DFT results

According to r2SCAN+U, Mn3VF8 (P2) has a theoretical direct gap Eg^dir of 2.06 eV. According to PET-OMAD-S (machine-learned potential), B3 aluminium phosphide has a Voigt–Reuss–Hill shear modulus of 42.97 GPa, a VRH Young's modulus of 109.9 GPa, a stiffness matrix element C11 of 121.3 GPa, a stiffness matrix element C12 of 63.66 GPa, a stiffness matrix element C44 of 56.20 GPa and a ν (Hill average) of 0.279. At the GGA-PBEsol level, ordered Sr0.25Ca0.75S (Pm-3m, No. 221) shows a bulk modulus K of 59 GPa. According to r²SCAN, ordered W0.25Mo1.75N3 (P1, No. 1) has a ΔEf of -0.50 eV atom⁻¹. According to r²SCAN, AgMgInI6 (R3) has an electron band mass of 1.97 m_0. According to GGA-PBEsol, ordered Mg0.5Cd0.5S (P3m1, No. 156) (remark: without LO-TO splitting) has a highest optical phonon frequency at Γ of 361 cm⁻¹. At the DFT-LDA level, Mg3TiB8 (P6/mmm) shows a mean density of states in a window of roughly ±0.4 eV centred on EF of 0.269 states/eV per atom. At the r²SCAN level, Rh2CoGa (Fm-3m, No. 225) shows a density of 10.60 g cm⁻³, a signed distance to the hull of all other phases (positive above) of 17 meV atom⁻¹ and a crystal binding energy relative to isolated atoms of 4.98 eV atom⁻¹. According to GGA-PBE, Mn2Hf3Ta2O13 (P1, No. 1) has an atomic volume of 11.3 Å^3/atom. At the GGA-PBEsol level, AuPd2In (P-3m1, No. 164) shows a mean density of states in a window of roughly ±0.2 eV centred on EF of 0.443 states/eV per atom, a Voigt–Reuss–Hill shear modulus of 32.37 GPa, a VRH Young's modulus of 90.42 GPa, a stiffness matrix element C11 of 153.9 GPa, a stiffness matrix element C12 of 124.2 GPa and a stiffness matrix element C13 of 133.8 GPa. At the r²SCAN level, cubic Laves phase ZrZn2 (remark: doubtful) shows a λep of 0.959 and an electron mean free path λ (300 K) of 1.464 nm. Experiment gives HgAl2S4 (I-4) a volume of 22.07 Å³/atom (diffraction). According to HSE, HgAl2S4 (I-4) has an atomic volume of 22.9 Å^3/atom. According to r²SCAN, Ca2YF7 (P-1) has a density of 4.02 g cm⁻³ and a crystal binding energy relative to isolated atoms of 5.75 eV atom⁻¹. Experimentally, BaTiO3 (P4mm) has a density of 6.02 g/cm³ (tetragonal, calculated from crystal structure) and a = 3.994 Å (perovskite). According to GGA-PBEsol, tetragonal BaTiO3 (P4mm) has a density of 6.045 g cm⁻³, a ⟨dNN⟩ of 2.089 Å, a unit-cell edge length a of 3.968 Å and a mean bond length between the Ba site and its 8 nearest neighbours of 2.798 Å. At the r2SCAN+rVV10, from the optical spectrum level, MgZr2CF4 (R-3m, No. 166) shows an ωp,intra of 3.72 eV. In experiments on KBr (Fm-3m), the band gap is 7.5 eV (NaCl structure, approximate value). According to GGA-PBE, NaCl-type potassium bromide has a theoretical band gap Eg of 4.31 eV. In the lab, KTaN2 (Pbca) shows a band gap of 2.5 eV (powder, diffuse reflectance). At the r²SCAN level, KTaN2 (Pna21) shows a theoretical band gap Eg of 2.84 eV. At the r²SCAN level, U2WRuB8 (Amm2, No. 38) (ISPIN = 1) shows a density of 11.49 g cm⁻³, a crystal binding energy relative to isolated atoms of 6.75 eV atom⁻¹ and a D(EF) of 0.736 per eV per atom. At the PET-OMAD-S (machine-learned potential) level, ordered Mg0.25Cd0.75Ag (Im-3m, No. 229) shows an atomic volume of 18.0 Å^3/atom. At the a learned potential, quasi-harmonic to first order, on a structure that the potential relaxed and DFT didn't level, Pd2Cu3Cd4In (P4/mmm) shows a MLIP-predicted CLTE at T = 300 K, averaged over the three axes of 17.8 ppm/°C, a Grüneisen parameter γ at 300 K (MLIP) of 2.34, an αV KT (300 K, ML potential) of 5.84 MPa/K, a lattice thermal expansion coefficient (1/a)(da/dT) at 300 K with an ML potential of 17.4 ppm/°C, a coefficient of thermal expansion in the b direction at 300 K calculated with a machine learning interatomic potential of 17.4 ppm/°C and a thermal expansion coefficient along the c axis at 300 K from a machine-learned potential of 18.6 ppm/°C. When V2O3 (R-3c) is measured, the cohesive energy is 6.2 eV per atom (heat of atomization of crystalline solid). When V2O3 (rhombohedral, R-3c) is measured, the density is 5.01 g/cm³ (X-ray density). At the r²SCAN level, bixbyite-type vanadium(III) oxide shows a density of 4.86 g cm⁻³, a signed distance to the hull of all other phases (positive above) of 21 meV atom⁻¹, a crystal binding energy relative to isolated atoms of 6.20 eV atom⁻¹ and a D(EF) of 0.56 per eV per atom. At the r²SCAN level, Hf2Ni2Sn (Immm) shows a density of 11.66 g cm⁻³, a signed distance to the hull of all other phases (positive above) of 173 meV atom⁻¹, a crystal binding energy relative to isolated atoms of 5.49 eV atom⁻¹ and a D(EF) of 0.83 per eV per atom. According to r2SCAN+U, SrMnOF4 (P21) (remark: the magnetic order is undecided) has a maximum local magnetic moment of 2.50 μB, a μ_0M_s of 0.39 T and a ferromagnetic stabilization energy relative to the lowest competing magnetic order of 0.0 meV per magnetic atom. At the Boltzmann transport with scattering in proportion to the density of states (r2SCAN's bands fitted to HSE06's, with spin-orbit coupling) level, Sr2PdH4 (I4/mmm, No. 139) (temperature: 600, bands: hse06, doping: 20) shows a Seebeck coefficient at 600 K and an electron concentration of 10²⁰ cm⁻³ with a scattering rate proportional to the density of states of -278 μV K⁻¹ and a thermopower at p = 10²⁰ cm⁻³ and T = 600 K with a scattering rate proportional to the density of states of 208 μV K⁻¹. According to r²SCAN, Ba2BiSbO6 (R-3) has a theoretical band gap Eg of 2.31 eV. According to r²SCAN, CsPt4Si4 (I422, No. 97) has a ΔEf of -0.66 eV atom⁻¹. According to GGA-PBE, Cd4HfSnO8 (P2/m, No. 10) (remark: doubtful) has a directionally averaged hole effective mass (harmonic mean) of 1.851 m_0. At the r²SCAN level, Ni2PdBe2 (I4/mmm, No. 139) shows a density of 8.02 g cm⁻³, a crystal binding energy relative to isolated atoms of 4.57 eV atom⁻¹ and a D(EF) of 0.462 per eV per atom. According to HSE, molybdenum difluoride dioxide (MoO2F2) (Cmcm, No. 63) has a theoretical band gap Eg of 4.36 eV. At the optB86b-vdW level, WMoTe4 (P-6m2) shows an atomic volume of 25.6 Å^3/atom. According to GGA-PBEsol, In2GaN3 (P-3m1, No. 164) ((0001) plane strained biaxially by +3%) (remark: without LO-TO splitting) has a highest optical phonon frequency at Γ of 518 cm⁻¹. According to HSE06+D3, Sn2OF2 (C2/m, No. 12) has a ΔEf of -1.89 eV atom⁻¹.